DFT results

Compound; Space group; Functional; Remark; Result; observed
Ge2SbO6; C2/c, #15; r²SCAN; -; "energy above hull 177 meV/atom; cohesive energy 4.57 eV/atom; states at Fermi level 0.09 per eV per atom; unenhanced Sommerfeld coefficient 1.89 mJ/(mol K²); density 4.78 g/cm³; formation energy with spin-orbit coupling -1.529 eV/atom"; -
HfCu4Zn; F-43m, #216; r²SCAN; -; "energy above hull 0.0 meV/atom; cohesive energy 4.07 eV/atom; states at Fermi level 0.15 per eV per atom; unenhanced Sommerfeld coefficient 2.10 mJ/(mol K²); density 10.31 g/cm³; formation energy with spin-orbit coupling -0.169 eV/atom"; -
NiCuCl6; R-3, #148; PBEsol+DMFT; -; electronic heat capacity coefficient γ 25.456 mJ/(mol K²); -
a-(In2O3)0.258(SnO2)0.403(ZnO)0.34; -; r2SCAN+rVV10; a learned potential made the glass; "vibrational entropy at 300 K 2.62 k_B per atom; zero-point energy 62.5 meV/atom"; -
Ba5Pd2Sn; I4/mcm; r²SCAN; -; "energy above hull 21 meV/atom; cohesive energy 3.29 eV/atom; states at Fermi level 0.79 per eV per atom; unenhanced Sommerfeld coefficient 14.80 mJ/(mol K²); density 5.58 g/cm³; formation energy with spin-orbit coupling -0.583 eV/atom"; -
Ruddlesden–Popper Ba3Zr2O7; -; r²SCAN; -; "vibrational entropy (50 K) 31 J/(mol K); vibrational entropy (100 K) 102 J/(mol K); vibrational entropy (200 K) 228 J/(mol K); vibrational entropy (298 K) 323 J/(mol K); vibrational entropy (600 K) 514 J/(mol K); vibrational entropy (1000 K) 661 J/(mol K)"; -
TiRhCuZn; I-4m2, #119; r²SCAN; -; "energy above hull 68 meV/atom; cohesive energy 4.33 eV/atom; states at Fermi level 0.28 per eV per atom; unenhanced Sommerfeld coefficient 2.64 mJ/(mol K²); density 8.60 g/cm³"; -
Ca8Rh2Au3; Cmmm, #65; r²SCAN; -; "energy above hull 65 meV/atom; cohesive energy 3.43 eV/atom; states at Fermi level 0.36 per eV per atom; unenhanced Sommerfeld coefficient 11.2 mJ/(mol K²); density 5.34 g/cm³; formation energy with spin-orbit coupling -0.531 eV/atom"; -
Sm3Ir; Pnma, #62; r²SCAN; 4f levels left out; "states at Fermi level 0.96 per eV per atom; unenhanced Sommerfeld coefficient 9.00 mJ/(mol K²); density 9.37 g/cm³; net moment without 4f moments 0.33 μB per formula unit; states at Fermi level with spin-orbit coupling 0.87 per eV per atom"; -
Sr3Ag2Ge3; Cmcm; r²SCAN; -; "energy above hull 28 meV/atom; cohesive energy 3.38 eV/atom; states at Fermi level 0.44 per eV per atom; unenhanced Sommerfeld coefficient 8.40 mJ/(mol K²); density 5.50 g/cm³"; -
Mg2FeO4; Cmmm; r2SCAN+U; -; "vibrational entropy (50 K) 2.1 J/(mol K); vibrational entropy (100 K) 11.9 J/(mol K); vibrational entropy (200 K) 50.4 J/(mol K); vibrational entropy (298 K) 93.1 J/(mol K); vibrational entropy (600 K) 193.9 J/(mol K); vibrational entropy (1000 K) 277.9 J/(mol K)"; -
corundum-type titanium(III) oxide (Ti2O3); -; PBEsol+DMFT; -; electronic heat capacity coefficient γ 7.000 mJ/(mol K²); -
Ba2Mg12Au7; P-6, #174; r²SCAN; -; "energy above hull 0.0 meV/atom; cohesive energy 2.87 eV/atom; states at Fermi level 0.44 per eV per atom; unenhanced Sommerfeld coefficient 21.8 mJ/(mol K²); density 6.90 g/cm³; formation energy with spin-orbit coupling -0.570 eV/atom"; -
ordered Al0.5In0.5P; Cm, #8; PBEsol; -; "mean linear thermal expansion coefficient at 300 K 3.027 10⁻⁶/K; mean Grüneisen parameter at 300 K 0.436; heat capacity at constant pressure at 300 K 43.42 J/(mol K); entropy at 298.15 K 54.00 J/(mol K)"; -
Fe5Rh6Ge; P2/m, #10; r²SCAN; -; "energy above hull 5 meV/atom; cohesive energy 5.28 eV/atom; states at Fermi level 0.31 per eV per atom; unenhanced Sommerfeld coefficient 8.9 mJ/(mol K²); density 10 g/cm³"; -
a-(HfO2)0.629(Al2O3)0.143(SiO2)0.149(TiO2)0.08; -; r2SCAN+rVV10; a learned potential made the glass; "vibrational entropy at 300 K 2.12 k_B per atom; zero-point energy 78.3 meV/atom"; -
Ca2Mg5Si8O22F2; C2/m, #12; r²SCAN; -; "isochoric heat capacity (50 K) 47 J/(mol K); isochoric heat capacity (100 K) 199 J/(mol K); isochoric heat capacity (200 K) 472 J/(mol K); isochoric heat capacity (298 K) 636 J/(mol K); isochoric heat capacity (600 K) 846 J/(mol K); isochoric heat capacity (1000 K) 920 J/(mol K)"; -
FeCo2Si6; P-3m1, #164; r2SCAN, harmonic; -; "ratio of the lowest phonon gap's upper edge to its lower (1 if there is no gap) by r2SCAN 1; zero-point energy by r2SCAN 51.3 meV per atom; vibrational entropy at 298 K by r2SCAN 198.9 J/(mol K)"; -
SrPdCuAs2; I-4m2, #119; r²SCAN; -; "energy above hull 12 meV/atom; cohesive energy 3.83 eV/atom; states at Fermi level 0.26 per eV per atom; unenhanced Sommerfeld coefficient 3.10 mJ/(mol K²); density 7.00 g/cm³"; -
β-gallium selenide (GaSe); P63/mmc, #194; r2SCAN+rVV10; -; "volume at 300 K 24.82 Å³/atom; density at 300 K 4.97 g/cm³; static bulk modulus 27 GPa; bulk modulus at 0 K 26 GPa; bulk modulus at 300 K 24 GPa; heat capacity at constant pressure at 300 K 47.2 J/(mol K)"; "volume 24.13 Å³/atom (diffraction), density 5.03 g/cm³ (hexagonal), heat capacity 48.5 J/(mol K) (298 K); GaSe (P-6m2): bulk modulus 35.5 GPa (synchrotron X-ray diffraction in a diamond anvil cell)"
Na4PaNp3N8; R-3m, #166; r²SCAN; -; "cohesive energy 5.08 eV/atom; states at Fermi level 0.15 per eV per atom; unenhanced Sommerfeld coefficient 5.6 mJ/(mol K²); density 7.94 g/cm³; formation energy with spin-orbit coupling -1.230 eV/atom"; -
Zr6VTe2; P-62m, #189; r²SCAN; -; "energy above hull 15 meV/atom; cohesive energy 5.31 eV/atom; states at Fermi level 0.45 per eV per atom; unenhanced Sommerfeld coefficient 9.54 mJ/(mol K²); density 7.21 g/cm³; formation energy with spin-orbit coupling -0.494 eV/atom"; -
Zr2GeC MAX phase; P63/mmc; r²SCAN; -; "energy above hull 43 meV/atom; cohesive energy 6.62 eV/atom; states at Fermi level 0.39 per eV per atom; unenhanced Sommerfeld coefficient 3.68 mJ/(mol K²); density 6.70 g/cm³"; -
hexagonal close-packed osmium (Os); -; r²SCAN; -; "energy above hull 0.0 meV/atom; cohesive energy 8.12 eV/atom; states at Fermi level 0.58 per eV per atom; unenhanced Sommerfeld coefficient 1.37 mJ/(mol K²); density 22.54 g/cm³"; cohesive energy 189 kcal/mol, Sommerfeld coefficient 2.4 mJ/(mol K²) (hex), density 22.6 g/cm³ (hcp, 293 K)